Pt$_2$SnS$_3$ (P-3m1) was studied in DFT (r2SCAN), where its density equals 8.57 g cm⁻³.
Pd$_6$AuIn$_2$ (C2/m) was studied in DFT (r2SCAN), where its average volume per atom equals 16.3 Å³/atom.
VMnFeSi (F-43m) was studied in DFT (r2SCAN), where its number of electrons in occupied 3d states per V atom equals 3.9, its band center ε_3d − E$_F$ of occupied V states equals -2.81 eV, its number of electrons in occupied 3d states per Mn atom equals 6.2, its band center ε_3d − E$_F$ of occupied Mn states equals -1.84 eV, its number of electrons in occupied 3d states per Fe atom equals 7.1 and its band center ε_3d − E$_F$ of occupied Fe states equals -2.17 eV.
Within DFT (r2SCAN), V$_2$RuC (P6$_3$/mmc) is found to have a logarithmic moment ω$_{log}$ of the Eliashberg spectral function at the r2SCAN level of 20.0 meV, a clean-limit London penetration depth (r2SCAN) of 54 nm, a ξ$_{clean}$ (r²SCAN) of 54 nm, a r2SCAN superconducting gap anisotropy on the Fermi surface of 62 % and an electron–phonon coupling constant times mean square phonon energy in r2SCAN of 530 meV².
Within r2SCAN+SOC, pyrochlore Lu$_2$V$_2$O$_7$ is found to have a magnetic moment per atom of 0.18 μ_B/atom. Experimentally, it has a net moment of 0.176 μB/atom (at 5 K, by magnetisation measurements, on a polycrystal).
Cs$_2$P$_3$ (Fmmm) was studied in r2SCAN+rVV10 (remark: has imaginary modes; without LO-TO splitting), where its highest optical phonon frequency at Γ equals 524 1/cm. When it is measured, the highest zone-centre phonon is 507 cm⁻¹ (Raman and IR spectra).
Within DFT (r2SCAN), WGe2 (Pnma) is found to have an unscreened free-electron (Drude) plasma energy of 1.67 eV, a minimum unscreened ħω_p over polarizations of 1.52 eV, a lowest plasmon energy of 20.50 eV, a solar absorptance α$_s$ (opaque) of 55 %, a visible light transmittance of a 10 nm film of 24 % and a hyperbolic bandwidth of 0.00 eV.
CsLiPuCl6 (P-31c) was studied in r2SCAN+rVV10, where its effective hole mass parallel to the ab plane equals 5.8 m0.
C17H17ClN2O (P-1) was studied in r2SCAN+rVV10, where its number of electrons in occupied 2p states per C atom equals 2.8, its VBM-referenced center of mass of the occupied C 2p partial DOS equals -5.14 eV, its number of electrons in occupied 1s states per H atom equals 0.7, its VBM-referenced center of mass of the occupied H 1s partial DOS equals -5.60 eV, its number of electrons in occupied 2p states per O atom equals 4.7 and its VBM-referenced center of mass of the occupied O 2p partial DOS equals -3.36 eV.
Within r2SCAN+SOC, Tl$_2$AgVCl$_6$ (C2/m) is found to have a μ$_{orb}$ of V (spins ∥ b) of -0.037 μ_B.
La$_3$SbS$_6$ (Cmc2$_1$) was studied in r2SCAN+rVV10 (remark: has imaginary modes; without LO-TO splitting), where its highest optical phonon frequency at Γ equals 321 1/cm.
Within DFT (r2SCAN), Sr$_3$CaIr$_2$O$_9$ (P2$_1$/c) (T = 600 K) is found to have a lattice thermal conductivity of 1.6 W/m-K, an isotopically pure lattice thermal conductivity of 1.6 W/m-K, a κ$_{ph}$ with boundary scattering for 100 nm grains of 1.4 W/m-K, a thermal diffusivity α (lattice only) of 0.54 mm²/s, a ρc_v of 2.96 MJ/(m³ K) and a specific-heat-weighted anharmonic phonon linewidth in percent of frequency of 5.6.
Within DFT (r2SCAN), Zr$_3$TaRu$_4$ (Pmmm) is found to have a formation energy of -0.62 eV/atom.
Within r2SCAN+rVV10, the (001) surface of chalcostibite CuSbS2 (Pnma) (ending in Sb over S, from the bulk band edges) is found to have a surface EA of 3.54 eV. Experimentally, CuSbS2 (Pnma) has a surface electron affinity of 3.43 eV (XPS).
LuCu4Ga (Cmmm) was studied in vdW-DF2, where its density of electronic states g(E) within roughly 0.2 eV on either side of the Fermi level equals 0.435 states/eV per atom.
AuRhSnSe$_3$ (Cmcm) was studied in DFT (r2SCAN), where its density of states at the Fermi energy equals 0.37 per eV per atom.
HfIn$_2$ (Pnma) was studied in DFT (r2SCAN), where its avg. Im ε$_{inter}$ for λ from 800 to 2500 nm equals 29.
Nb4In2CN (P-3m1) was studied in DFT (r2SCAN), where its NN Nb–N separation equals 2.17 angstrom, its NN Nb–C separation equals 2.19 angstrom and its NN Nb–In separation equals 3.03 angstrom.
C20H28CoNa2O26 (P-1) was studied in r2SCAN+U+rVV10, where its elastic stiffness constant C$_{11}$ equals 20.4 GPa, its elastic stiffness constant C$_{12}$ equals 14.1 GPa, its elastic stiffness constant C$_{13}$ equals 10.5 GPa, its elastic stiffness constant C$_{22}$ equals 43.5 GPa, its elastic stiffness constant C$_{23}$ equals 23.5 GPa and its elastic stiffness constant C$_{33}$ equals 101 GPa.
Within r2SCAN+SOC, AgIrS$_2$ (P2/c) is found to have a SOC-induced valence-band spin splitting of 0.00 meV, a linear-in-k valence-band spin-splitting parameter of 0.00 eV Å, a spin-splitting energy ΔE (CB) of 0.00 meV and a linear spin-splitting coefficient of the conduction band of 0.00 eV Å.
Holes in beta1-NiZn (P4/mmm) was studied in r2SCAN+SOC (remark: The undoped crystal's own electrons and holes change the coefficient by 10 μV/K or more up to 10²¹ per cm³ at 300 K, up to 10²¹ at 600 K and up to 10²¹ at 900 K, and the second set's often at heavier doping and lower temperature too. Those values, of which some even have their sign reversed, hang on the overlap, and on giving electrons and holes the same relaxation time), where its Seebeck coefficient at 300 K and a carrier concentration of 1e+18 cm⁻³ equals -3 μV K⁻¹, its Seebeck coefficient at 300 K and a carrier concentration of 1e+19 cm⁻³ equals -3 μV K⁻¹, its Seebeck coefficient at 300 K and a carrier concentration of 1e+20 cm⁻³ equals -3 μV K⁻¹ and its Seebeck coefficient at 300 K and a carrier concentration of 1e+21 cm⁻³ equals -3 μV K⁻¹.
N-type carriers in ZrAs$_2$ (Pnma) was studied in r2SCAN+SOC (remark: The undoped crystal's own electrons and holes change the coefficient by 10 μV/K or more up to 10²¹ per cm³ at 300 K, up to 10²¹ at 600 K and up to 10²¹ at 900 K, and the second set's often at heavier doping and lower temperature too. Those values hang on the overlap, and on giving electrons and holes the same relaxation time. r2SCAN can close a real gap. HSE06 gives these bands no gap), where its peak τ-scaled power factor σS²/τ at 300 K equals 2.5 ×10¹⁰ W/(m K² s), its peak τ-scaled power factor σS²/τ at 600 K equals 7.8 ×10¹⁰ W/(m K² s) and its peak τ-scaled power factor σS²/τ at 900 K equals 13 ×10¹⁰ W/(m K² s).
Within DFT (PBEsol), the point defect Nb$_{Ta}$ (15-fold site) in mu-phase Ta$_7$Ni$_6$ (1 in every 28 substituted) is found to have a density of electronic states g(E) within roughly 0.4 eV on either side of the Fermi level of 0.929 states/eV per atom.
Within r2SCAN+rVV10, orthorhombic MgGeN$_2$ (Pna2$_1$) is found to have a formation energy of -0.79 eV/atom.